DFT results

formula & symmetry & observed & theory & bulk modulus [GPa] \\
\hline
TaAuZn4 & P6/mmm & - & PBEsol & 138 \\
Ga1 In1 Mg1 Se2 Te2 & C2 & - & r2SCAN & 31 \\
Al1 Ni1 V1 & Cmcm & - & r2SCAN & 156 \\
Al1 H5 K2 & P4/mmm & - & PBEsol & 22 \\
PdSeS & Pca21 & - & r2SCAN+rVV10 & 47 \\
Mo1 Ta5 W6 & Immm & - & PBEsol & 271 \\
cubic BaFeO$_{3}$ & Pm$\bar{3}$m & bulk modulus 120 GPa (powder X-ray diffraction in a diamond-anvil cell to 50 GPa) & r2SCAN+U & 149 \\
MgInP & P3m1 & - & PET-OMat-S (machine-learned potential) & 38 \\
Ag1 Cs3 O2 & Pnnm & - & r2SCAN+rVV10 & 25 \\
Ba2Ru2P2N & C2/m & - & r2SCAN & 84 \\
C1 Mg2 Sc1 Sn1 & P4/mmm & - & r2SCAN & 85 \\
Mn1 Mo1 V1 W1 & P$\bar{4}$3m & - & MACE-MPA-0 (machine-learned potential) & 265 \\